DFT results

LiBa$_3$Ru$_2$O$_9$ in Cmcm
functional: DFT (r2SCAN)
remark: the magnetic order is undecided
maximum atomic magnetic moment μ$_{max}$: 1.13 μB
μ$_{0M}$: 0.00 T

full-Heusler ScPd$_2$Sn
functional: DFT (r2SCAN)
room-temperature resistivity: 47 μΩ·cm
experiment: resistivity = 86.38 μΩ cm (polycrystal, 300 K, ac van der Pauw four-probe)

K2SmMoO4(PO4) in Ibca, at 300 K
functional: DFT (r2SCAN)
lattice thermal conductivity (k$_L$): 0.68 W/(m K)
k$_L$ (no isotope scattering): 0.68 W/(m K)
phonon thermal conductivity for a grain size of 100 nm: 0.66 W/(m K)
thermal diffusivity of the lattice: 0.36 mm²/s
volumetric specific heat at constant volume: 1.87 MJ/(m³ K)

La$_2$Ga$_3$ in Cmcm
functional: DFT (r2SCAN)
second-order elastic constant C$_{44}$: 27.1 GPa
second-order elastic constant C$_{55}$: 55.2 GPa
second-order elastic constant C$_{66}$: 30.0 GPa

Sr10Fe10O29 in Pmmm
functional: hybrid DFT (HSE06)
calculated bandgap: 0.0 eV

Sr$_2$Ca(PO$_4$)$_2$ in R$\bar{3}$m
functional: DFT (r2SCAN)
remark: has imaginary modes
wavenumber of the most imaginary phonon mode: -55 cm⁻¹
max. phonon frequency: 1198 cm⁻¹
frequency of the highest longitudinal optical (LO) mode at the Γ point: 1197 cm⁻¹

BeCoCr$_4$O$_8$ in F$\bar{4}$3m, temperature: 300
functional: r²SCAN+U
remark: without scattering by spins
r2SCAN+U Boltzmann-transport lattice thermal conductivity κ$_l$ along the highest-κ direction at room temperature: 21.21 W/(m K)
directionally averaged isotopically pure lattice thermal conductivity κ$_{lat}$ at room temperature from the Boltzmann transport equation with r²SCAN+U: 21.45 W/(m K)
κ$_{ph}$,a (300 K, r2SCAN+U BTE): 21.21 W/(m K)
κ$_{lat}$,b (300 K, BTE, r²SCAN+U): 21.21 W/(m K)
lattice thermal conductivity along the c axis at room temperature (BTE, r2SCAN+U): 21.21 W/(m K)

CaCo2Zn in R3m
functional: DFT (r2SCAN)
per-atom electron population of the occupied Co(3d) states: 8.0
normalized first moment of the occupied Co 3d projected density of states about E$_F$: -2.08 eV
per-atom electron population of the occupied Zn(3d) states: 10
normalized first moment of the occupied Zn 3d projected density of states about E$_F$: -7.34 eV